Simulation summary

| Formula | Symmetry | Case | Functional | Remark | Result | observed |
|---|---|---|---|---|---|---|
| MnAu3Zn4 | C2/m | - | DFT (r2SCAN) | - | principal EFG component V$_{zz}$ at the Mn site 1.04 ×10²¹ V/m²; Mn quadrupolar coupling constant C$_{Q}$ (absolute value) 8.28 MHz; highest-frequency Mn NQR line 2.48 MHz | - |
| Li3InBr6 | C2/c | - | r2SCAN+rVV10 | - | convex hull distance ΔE$_{hull}$ 3 meV atom⁻¹; cohesion energy 3.08 eV atom⁻¹; theoretical density 4.16 g/cm3 | - |
| ZrGe | Cmcm | - | hybrid DFT (HSE06) | - | theoretical band gap E$_{g}$ 0.0 eV | ZrGe (Pnma): band gap = 0 eV (metallic, no gap) |
| cubic Rh$_{6}$Ga$_{2}$B | Fm$\bar{3}$m | - | DFT (r2SCAN) | - | 4d orbital population per Rh atom (occupied states) 8.2; normalized first moment of the occupied Rh 4d projected density of states about E$_{F}$ -2.69 eV; 4s orbital population per Ga atom (occupied states) 1.1; normalized first moment of the occupied Ga 4s projected density of states about E$_{F}$ -7.03 eV; 4p orbital population per Ga atom (occupied states) 2.0; normalized first moment of the occupied Ga 4p projected density of states about E$_{F}$ -3.73 eV | - |
| crystalline HfW on Al$_{2}$O$_{3}$, with 2 interfacial O atoms per nm² | - | - | r2SCAN with HSE06 band edges | a learned potential made the glass; doubtful | hole barrier height 4.723 eV | - |
| ilmenite-type CuVO3 | R-3 | - | DFT (r2SCAN) | - | rms vibrational amplitude of copper along a single axis at T = 298 K 0.093 Å; rms vibrational amplitude of vanadium along a single axis at T = 298 K 0.073 Å; rms vibrational amplitude of oxygen along a single axis at T = 298 K 0.084 Å | - |
| cubic LiPuRuRh | F$\bar{4}$3m | Ru-99 Mossbauer data | DFT (r2SCAN) | - | Ru isomer shift δ (vs. Ru metal) -0.43 mm/s; nuclear quadrupole coupling constant of ruthenium 0.00 mm/s | - |
| orthorhombic Rb$_{4}$Ag$_{2}$BiSb | Amm2 | - | r2SCAN+rVV10 | - | average volume per atom 38 Å^3/atom | - |
| orthorhombic Ca$_{6}$Mg$_{5}$Al | Immm | - | DFT (r2SCAN) | - | spectral width of the hyperbolic regime 0.00 eV; mean imaginary dielectric constant ε₂ due to interband transitions at wavelengths of 800 to 2500 nm 13 | - |
| Pn-3m Cu2O(110) on F-43m BAs(110) | - | - | r2SCAN+rVV10 with HSE06 band edges | - | hole barrier from Cu$_{2}$O into BAs -0.36 eV; electron barrier from BAs into Cu$_{2}$O -0.16 eV | - |
| monoclinic KNa$_{2}$Tl$_{3}$I$_{6}$ | C2/m | - | r2SCAN+rVV10 | - | Na quadrupolar coupling constant C$_{Q}$ (absolute value) 0.421 MHz; highest-frequency Na NQR line 0.219 MHz | - |
| rhombohedral VTa$_{2}$N$_{3}$ | R32 | - | DFT (PBEsol) | - | lowest zone-center optical phonon frequency (negative if imaginary) 229.7 1/cm | - |
| monoclinic RbGaCr$_{2}$O$_{8}$ | C2/m | - | DFT (r2SCAN) | - | total (electronic + ionic) dielectric constant 7 | - |
| cubic PbSnO$_{3}$ (lead metastannate) | Pm$\bar{3}$m | on the lattice of PbTiO3 | hybrid DFT (HSE06) | - | theoretical band gap E$_{g}$ 3.6 eV | unstrained PbSnO3 (Fd-3m): band gap = 2.8 eV (powder, UV-vis diffuse reflectance) |
| Ir$_{2}$P(110)/RuSi(110) interface | - | - | r2SCAN+rVV10 | this method failed a lab check: work of separation | interface separation energy 3.75 J m-2 | - |
| amorphous Hf$_{0.85}$Al$_{0.15}$O$_{1.925}$ | - | - | r2SCAN+rVV10 | a learned potential made the glass; this method failed its lab check; its conductivities tend to be low | κ at room temperature in the Allen-Feldman model 0.830 W/m·K; thermal diffusivity κ/(ρc) at room temperature 0.326 mm²/s | - |